Simulation summary

Formula & Symmetry & Case & Method & Remark & Result & experimental value \\
\hline
Al5Zn3Au4 & P-43m & - & r²SCAN & - & volume 18 Å³/atom & - \\
CuAgSb2 & P-3m1 & - & GGA-PBEsol & - & volume 21 Å³/atom & - \\
Pb3BeBa & Pm-3m & - & r²SCAN, from the optical spectrum & - & plasma energy of the free electrons 6.09 eV & - \\
cubic perovskite ThBaO3 & - & - & r²SCAN & - & electronic permittivity by r2SCAN 3.97 & - \\
NpRa2KO6 & I4/m & - & r²SCAN & - & density 7.51 g/cm³; energy above competing phases -31 meV/atom; cohesive energy 5.34 eV/atom & - \\
FeBrF2 & P4/nmm & - & r²SCAN+U & - & net moment 0.0 μB/atom & - \\
VMnO4 & Imma & - & r²SCAN+U & - & density 4.20 g/cm³ & - \\
NbP & I41md & at 6 GPa & GGA-PBEsol & - & elastic constant C44 115.0 GPa; Poisson's ratio (Hill average) 0.275; longitudinal speed of sound in a polycrystal 7.552 km/s; transverse speed of sound in a polycrystal 4.206 km/s; elastic Debye temperature 564.1 K & NbP (tetragonal non-centrosymmetric, I41md) at ambient pressure: C44 = 109 GPa (single crystal, 77 K, ultrasound pulse-echo) \\
Cr2MnO5 & Cc & - & r²SCAN+U & - & density 5.06 g/cm³ & - \\
delafossite AlCuO2 & R-3m & -0.5% biaxial strain in the (0001) plane & GGA-PBEsol & without LO-TO splitting & top optical phonon 759 cm-1 & unstrained AlCuO2 (delafossite, R-3m): highest zone-centre phonon = 767 cm⁻¹ (powder, Raman spectroscopy) \\
B2 YAu & Pm-3m & - & PET-OMAD-S (machine-learned potential) & - & bulk modulus 89 GPa & - \\
SnP2N4 & Cm & - & r²SCAN+rVV10 & - & net moment 0.0 μB/atom & - \\